sphalerite (SZn), biaxially strained by +1.6% in the (001) plane, cell otherwise fixed | PBE0@PBE | theoretical bandgap energy: 3.97 eV; vs measured: unstrained SZn (sphalerite, F-43m): band gap 3.6 eV
BGeLiO₄ (I4̄), (001) in-plane biaxial strain of -0.8% | PBEsol | theoretical bandgap energy: 4.65 eV
HfSTe (P3m1), sheet, 3 layers | PBE+D3(BJ) | theoretical bandgap energy: 0.00 eV
MgO (Fm-3m) | PBE0@PBE | theoretical bandgap energy: 7.20 eV; vs measured: band gap 7.83 eV
K₂LiP₂Y (Ibam) | HSEsol | theoretical bandgap energy: 1.93 eV
Hg₃Y (P6₃/mmc) | r2SCAN | theoretical bandgap energy: 0.00 eV; vs measured: band gap 0 eV (a metal, no gap)
PtTe2I6 (P-1) | HSE06 | theoretical bandgap energy: 1.33 eV
wurtzite TeZn (P6₃mc) | GW (G0W0@PBE) | theoretical bandgap energy: 2.31 eV; vs measured: TeZn (P63mc): band gap 2.3 eV (nanostructure, micro-photoluminescence of single nanowires at room temperature)
FeTeTi (F4̄3m) | HSE06 | theoretical bandgap energy: 2.03 eV
AsLi₂Na (Fm3̄m) | HSE06@PBE | theoretical bandgap energy: 1.75 eV
As₂BaRb₄Se (I4/mcm) | HSE06 | theoretical bandgap energy: 1.07 eV
Cu4Mn7O16 (C2/m) | HSE06 | theoretical bandgap energy: 1.15 eV
AlH₄Li (I4₁/a) | DD-RSH-CAM | theoretical bandgap energy: 6.25 eV
ScGaN2 (R-3m), on the lattice of ScInN2 | PW91 | theoretical bandgap energy: 1.46 eV
As₂Ba₃HRb (Imm2) | r2SCAN | theoretical bandgap energy: 0.88 eV
niningerite (MgS), (001) in-plane biaxial strain of +1% | GW (G0W0@PBE) | theoretical bandgap energy: 4.16 eV
Ba2SeCl2 (P-3m1) | r2SCAN | theoretical bandgap energy: 3.72 eV
GdO₂Rb (R3̄m) | PBE | theoretical bandgap energy: 3.36 eV
AlB₂N₂P (P3m1) | LAK | theoretical bandgap energy: 0.80 eV
Ag₂BaSiTe₄ (I222) | HSE06 | theoretical bandgap energy: 0.18 eV
Ba2LaBiO6 (I4/m) | r2SCAN | theoretical bandgap energy: 2.65 eV; vs measured: Ba2LaBiO6 (monoclinic double perovskite, C2/m): optical gap 1.77 eV (powder, diffuse reflectance)
wurtzite BN, strained +1.5% in shear between [112̄0] and [0001] | GW (G0W0@PBEsol) | theoretical bandgap energy: 6.72 eV; vs measured: unstrained BN (h-BN, P63/mmc): band gap 5.9 eV (approximate)
Ga₄NbZr₇ (P3̄m1) | PBEsol | theoretical bandgap energy: 0.00 eV
B₂NP (P3m1), uniaxial strain ∥ [11̄00]: +0.8% | HSE06@PBE | theoretical bandgap energy: 1.06 eV
CdB21N21 (P-6) | r²SCAN+D4 | theoretical bandgap energy: 3.76 eV
BNbNi₂O₆ (Pnma) | HSE06 | theoretical bandgap energy: 4.39 eV
cubic O₂Zr | HSE06@PBE | theoretical bandgap energy: 5.43 eV; vs measured: band gap 5.8 eV (cubic fluorite, indirect)
Ba₃FN₄Re (I4/mcm) | r2SCAN | theoretical bandgap energy: 2.20 eV
Na3La2(BO3)3 (Amm2) | PBE | theoretical bandgap energy: 3.85 eV
CsSbZn (P6₃/mmc) | r²SCAN+rVV10 | theoretical bandgap energy: 0.76 eV
AlBNSb (P-6m2) | r²SCAN+rVV10 (remark: doubtful: the gap is so narrow that the bands may be crossed or inverted) | theoretical bandgap energy: 0.13 eV
RuPo2 (Pbcn) | HSE06 | theoretical bandgap energy: 0.47 eV